First-principles data

* tetragonal Ba₂InRh₄Sn₃ in P4̄m2: DFT (r2SCAN) ε″ (interband, 3 eV) 6.7, ε″ (interband, 5 eV) 5.1
* hexagonal B₆TaY₂ in P6/mmm: DFT (r2SCAN) unscreened Drude plasma energy 4.63 eV, minimum unscreened ħω_p over polarizations 4.47 eV, lowest-energy plasmon 19.77 eV, total solar absorptance of an opaque surface 52 %, visible light transmittance of a 10 nm film 27 %, width of the hyperbolic frequency range 0.00 eV
* CaMg2AgAu4 in R-3m: DFT (r2SCAN) PDOS(E_F) of calcium 3d orbitals per eV per atom of Ca 0.37, PDOS(E_F) of silver 4d orbitals per eV per atom of Ag 0.039, PDOS(E_F) of gold 5d orbitals per eV per atom of Au 0.045
* trigonal Mg₂S₃Y in P3̄m1: DFT (r2SCAN) mean Bader basin volume V_Bader of Y 15.5 Å³, mean Bader basin volume V_Bader of Mg 5.7 Å³, mean Bader basin volume V_Bader of S 28.8 Å³
* rhombohedral CoIn₂O₆Sn in R3: hybrid DFT (HSE06) largest sphere-integrated Co moment magnitude 2.62 Bohr magnetons
* rhombohedral InLaPd₂ in R3̄m: TM cell volume per atom 21.7 Å3/atom; vs experimental value: InLaPd2 (P63/mmc): volume 21.84 Å³/atom (293 K, diffraction)
* rock salt-structured TaN (001) with a Ru (0001) overlayer: r2SCAN+rVV10 Young contact angle θ_Y 73.6 °, interlayer distance at the interface 2.18 Å
* orthorhombic Cu₅P₂Sr in Immm: DFT (r2SCAN) ε″ (interband, 0.5 eV) 31, ε″ (interband, 0.75 eV) 29, ε″ (interband, 1 eV) 15, ε″ (interband, 1.25 eV) 7.9, ε″ (interband, 1.5 eV) 6.0, ε″ (interband, 2 eV) 5.8
* monoclinic LaO₈RbW₂ in C2/m, V_W, 4i site at (0.3, 0, 0.07): r2SCAN with HSE06 band edges no. of unpaired e⁻ (charge +3) 1, no. of unpaired e⁻ (charge +1) 3, no. of unpaired e⁻ (charge 0) 0.00, no. of unpaired e⁻ (charge -1) 1, no. of unpaired e⁻ (charge -3) 1
* trigonal CSc₂ in P3̄m1, Fe_Sc, on 1 of 18 sublattice sites: hybrid DFT (HSE06) spin polarization P close to the Fermi level -13.61 %, total spin moment m_s of the cell 2.422 Bohr magnetons, largest local spin magnetic moment μ_spin 3.325 Bohr magnetons
* triclinic C₁₀H₈N₂O₆V₂Zn in P1̄: r2SCAN+rVV10 distance between the nearest hydrogen and carbon atoms 1.08 Å, distance between the nearest nitrogen and carbon atoms 1.33 Å, distance between the nearest vanadium and oxygen atoms 1.61 Å, distance between the nearest zinc and oxygen atoms 1.99 Å
* LaAuZn in P63/mmc: DFT (r2SCAN) density of states at the Fermi level with spin-orbit coupling 0.57 per eV per atom
* orthorhombic ScSe₃Y in Cmcm: DFT (r2SCAN) ΔE(VB1–VB2) 0.28 eV
* RbNdS2 in R-3m, at 600 K: r2SCAN+rVV10 κ_L 1.8 W/m-K, lattice thermal conductivity κ_pure of isotopically pure material 1.8 W/m-K, κ_L at 100 nm grain size 1.5 W/m-K, lattice thermal diffusivity 1.3 mm²/s, C_V/V 1.41 MJ/(m³ K), heat-capacity-weighted anharmonic linewidth-to-frequency ratio in percent 4.2
* monoclinic K₂NpS₄U in P2/m: r2SCAN+rVV10 cell volume per atom 26.9 Å3/atom
* hexagonal Ni₂Sc₂Te in P6̄m2: PBEsol+DMFT maximum long-time d-shell magnetic moment in the paramagnetic phase 0.102 Bohr magnetons, largest instantaneous d-shell moment m_inst 1.000 Bohr magnetons, QP mass enhancement 1.205